With r²SCAN, we obtain for YNi2Ir3 (P6/mmm) a number of electrons in occupied 4d states per Y atom of 2.1, a mean energy of the filled yttrium 4d states measured from the Fermi level of -2.89 eV, a number of electrons in occupied 3d states per Ni atom of 8.8, a mean energy of the filled nickel 3d states measured from the Fermi level of -1.96 eV, a number of electrons in occupied 5d states per Ir atom of 8.0 and a mean energy of the filled iridium 5d states measured from the Fermi level of -3.32 eV.
Calculations on Na3GaP2 (Ibam) with r²SCAN yield a shear modulus μ of 14.4 GPa, a modulus of elasticity of 36.6 GPa, a transverse contraction ratio of 0.27, a crystallographic density D_x of 2.46 g cm⁻³, a modulus of hydrostatic compression of 25.3 GPa and an elastic anisotropy (universal index) of 1.4.
With r²SCAN, we obtain for La5CO4 (Immm) a ΔH_f of -2.52 eV/atom.
Calculations on ZrIrSi2 (Cmcm) with r²SCAN yield an EFG tensor eigenvalue V_zz for Zr of 4.81 ×10²¹ V/m², an asymmetry parameter of the electric field gradient at Zr of 0.47, an abs(C_Q) for Zr of 20.5 MHz and a max. NQR freq. (Zr) of 5.90 MHz.
With r²SCAN, we obtain for Sc3AlO (Cmcm) a λ_e-ph of 0.32, a partial λ of the lowest three phonon branches relative to λ_tot of 23 %, a superconducting transition temperature of 0.00 K, a superconducting Tc from anisotropic theory of 0.00 K, a phonon-enhanced Sommerfeld coefficient of 9.9 mJ/(K² mol of formula units) and a sum of the spin-up and spin-down DOS at the Fermi energy of 0.64 per eV per atom.
With r2SCAN+rVV10 with HSE06 band edges, we obtain for V(S) in Ag2HgGeTe2S2 (C2) (in the growth that favours it most) (remark: further charges may be stable) an E_form (E_F at midgap) of 0.86 eV.
With HSE06, we obtain for F on O's site in La2MgTiO6 (P21/c) (site 4e at 0.33 0.22 0.04) (remark: further charges may be stable) a (+/0) level relative to the valence band maximum of 4.15 eV and a donor ionization energy (+/0) of 0.79 eV.
Calculations on Ga5AlP2Sb4 (C2) with LDA (remark: doubtful: it includes the strain energy of another functional's geometry) yield a ΔH_f of -0.20 eV/atom.
With r2SCAN+rVV10, we obtain for Fm-3m MgO(100) on P4/nmm AgLaOS(001), fit 2 a d_min (film–substrate) of 2.38 Å.
Calculations on LiCu2Si (Fm-3m) (at 10 GPa) with LDA yield a mean atomic volume of 10.3 A^3/atom. As measured, LiCu2Si (Fm-3m) at ambient pressure has a volume of 12.04 Å³/atom (diffraction).
With r²SCAN, we obtain for Li4AgGaAl2 (P-4m2) a bare Drude plasma energy of 5.85 eV, an unscreened plasma energy (minimum over polarisation directions) of 5.57 eV, an energy of the lowest-lying plasmon of 12.04 eV, a percentage of solar radiation absorbed by an opaque slab of 38 %, a VLT (10 nm film) of 39 % and a spectral extent of optical hyperbolicity of 0.00 eV.
With DD-r2SCANH, we obtain for F(N) in SiC2N4 (Pn-3m) (1 in 16) a calculated widest gap in the density of states around E_F of 7.298 eV and a calculated highest occupied to lowest unoccupied eigenvalue gap of 7.298 eV.